DFT results

| formula | symmetry | system | lab value | functional | remark | result |
|---|---|---|---|---|---|---|
| Ni2C | I4/mcm | - | - | DFT-PBEsol | doubtful | density of states within about 0.2 eV of the Fermi energy 0.386 states/eV per atom; product of resistivity and electron mean free path along the c direction 42.15 10⁻¹⁶ Ω m² |
| B2 TiOs | Pm-3m | - | - | AM05 | - | density of states within about 0.2 eV of the Fermi energy 0.213 states/eV per atom; shear modulus (VRH average) 144.2 GPa; modulus of elasticity (Hill average) 368.0 GPa; single-crystal elastic constant C11 501.4 GPa; single-crystal elastic constant C12 159.3 GPa; single-crystal elastic constant C44 128.7 GPa |
| PtClBr | - | nanosheet, 180°-twisted bilayer, Br-on-Br stacking | - | DFT (LDA) | - | density of states within about 0.2 eV of the Fermi energy 1.813 states/eV per atom |
| TiMoN2 | P-6m2, no. 187 | - | - | DFT-PBEsol | - | density of states within about 0.2 eV of the Fermi energy 0.579 states/eV per atom; avg. Fermi velocity v_F 2.711 10⁵ m/s; shear modulus (VRH average) 174.8 GPa; modulus of elasticity (Hill average) 445.8 GPa; single-crystal elastic constant C11 583.5 GPa; single-crystal elastic constant C12 214.0 GPa |
| Nb2Hf2C3 | I4/mmm, no. 139 | - | - | DFT-r2SCAN | - | density of states within about 0.2 eV of the Fermi energy 0.589 states/eV per atom; shear modulus (VRH average) 128.7 GPa; modulus of elasticity (Hill average) 326.1 GPa; single-crystal elastic constant C11 401.4 GPa; single-crystal elastic constant C12 171.7 GPa; single-crystal elastic constant C13 124.5 GPa |
| Au5Pd | R32, no. 155 | - | - | DFT-r2SCAN | - | density of states within about 0.2 eV of the Fermi energy 0.292 states/eV per atom; Drude plasma energy ħω_p averaged over directions 7.631 eV; intraband plasma energy for polarisation parallel to the basal plane 7.971 eV; c-axis unscreened plasma energy 6.903 eV; directionally averaged resistivity–mean free path product 9.638 10⁻¹⁶ Ω m²; (ρλ)_ab 8.968 10⁻¹⁶ Ω m² |
| rock-salt LuS | Fm-3m | - | - | DFT-PBE | - | density of states within about 0.2 eV of the Fermi energy 0.404 states/eV per atom; avg. Fermi velocity v_F 9.613 10⁵ m/s; Drude plasma energy ħω_p averaged over directions 7.409 eV; directionally averaged resistivity–mean free path product 9.180 10⁻¹⁶ Ω m²; shear modulus (VRH average) 45.06 GPa; modulus of elasticity (Hill average) 118.2 GPa |
| TaN | P-62m | - | - | DFT-PBEsol | doubtful | density of states within about 0.2 eV of the Fermi energy 0.096 states/eV per atom |
| tetragonal TiRh | - | - | - | rSCAN | - | density of states within about 0.2 eV of the Fermi energy 1.114 states/eV per atom; avg. Fermi velocity v_F 3.765 10⁵ m/s |
| RhNiAl2 | P4/mmm, no. 123 | - | - | DFT (LDA) | - | density of states within about 0.2 eV of the Fermi energy 0.401 states/eV per atom; avg. Fermi velocity v_F 4.758 10⁵ m/s |
| IrSn2 | Fm-3m, no. 225 | - | - | PBE+SOC | - | density of states within about 0.2 eV of the Fermi energy 0.429 states/eV per atom |
| α-Ta | - | +0.75% isotropic strain within the (001) plane | unstrained Ta (Im-3m): plasma energy 7.2 eV (295 K, Drude fit), plasma energy 6.2 eV | DFT-r2SCAN | - | density of states within about 0.2 eV of the Fermi energy 1.262 states/eV per atom; avg. Fermi velocity v_F 6.130 10⁵ m/s; Drude plasma energy ħω_p averaged over directions 8.795 eV; intraband plasma energy for polarisation parallel to the basal plane 8.721 eV; c-axis unscreened plasma energy 8.941 eV; directionally averaged resistivity–mean free path product 4.362 10⁻¹⁶ Ω m² |
| BaGe | Cmcm | - | - | DFT-r2SCAN | - | density of states within about 0.2 eV of the Fermi energy 0.241 states/eV per atom |
| RuAlN2 | P-4m2, no. 115 | - | - | DFT (LDA) | - | density of states within about 0.2 eV of the Fermi energy 0.722 states/eV per atom; avg. Fermi velocity v_F 2.356 10⁵ m/s; degree of spin polarisation around E_F -45.85 %; largest single-site spin moment (m_max) 0.338 μB |
| fcc Pd | - | uniaxial [001] strain of -1.2% | unstrained Pd (Fm-3m): plasma energy 6.5 eV (crystalline, Drude fit), plasma energy 6.5 eV (crystalline, Drude range up to 0.16 eV, damping 0.16 eV, optical) | DFT-PBE | - | density of states within about 0.2 eV of the Fermi energy 2.248 states/eV per atom; avg. Fermi velocity v_F 2.784 10⁵ m/s; Drude plasma energy ħω_p averaged over directions 6.991 eV; intraband plasma energy for polarisation parallel to the basal plane 7.007 eV; c-axis unscreened plasma energy 6.958 eV; directionally averaged resistivity–mean free path product 4.322 10⁻¹⁶ Ω m² |
| CaRh2P2 | I4/mmm, no. 139 | keeping the BaRh2P2 lattice | - | vdW-DF-cx | - | density of states within about 0.2 eV of the Fermi energy 0.613 states/eV per atom |
| rutile IrO2 | - | - | - | DFT-PBEsol | - | density of states within about 0.2 eV of the Fermi energy 0.477 states/eV per atom; shear modulus (VRH average) 102.7 GPa; modulus of elasticity (Hill average) 276.6 GPa; single-crystal elastic constant C11 332.5 GPa; single-crystal elastic constant C12 281.8 GPa; single-crystal elastic constant C13 220.5 GPa |
| SnSeTe | - | nanosheet, bilayer, 0° twist, Te atop Se | - | PBE+D3(BJ) | - | density of states within about 0.2 eV of the Fermi energy 0.407 states/eV per atom; bilayer binding energy 0.232 J m-2 |
| AgBaAs | P-6m2, no. 187 | - | - | WC | - | density of states within about 0.2 eV of the Fermi energy 0.114 states/eV per atom |
| B11 ZrAg | P4/nmm, no. 129 | uniaxial strain ∥ [110]: +3.6%, transverse dimensions constant | - | DFT-PBEsol | - | density of states within about 0.2 eV of the Fermi energy 0.580 states/eV per atom; avg. Fermi velocity v_F 4.600 10⁵ m/s; Drude plasma energy ħω_p averaged over directions 4.403 eV; directionally averaged resistivity–mean free path product 13.20 10⁻¹⁶ Ω m²; energy relative to the unstrained structure 14.99 meV per atom; applied uniaxial stress (σ > 0 for tension) 6.536 GPa |
| Ge2P2Te | - | nanosheet | - | PBE+D3(BJ) | - | density of states within about 0.2 eV of the Fermi energy 0.371 states/eV per atom |
| Ta2VN3 | P-6, no. 174 | - | - | rVV10 | doubtful | density of states within about 0.2 eV of the Fermi energy 0.200 states/eV per atom |
| Pd2CuAu | P3m1, no. 156 | keeping the Pd2CuIn lattice | - | optB88-vdW | doubtful | density of states within about 0.2 eV of the Fermi energy 0.799 states/eV per atom |
| ZrAg5Sn2 | Pmm2, no. 25 | +1% isotropic strain within the (100) plane | - | DFT-PBEsol | - | density of states within about 0.2 eV of the Fermi energy 0.445 states/eV per atom; energy relative to the unstrained structure 1.815 meV per atom; mean in-plane normal stress in the tension-positive convention 1.481 GPa |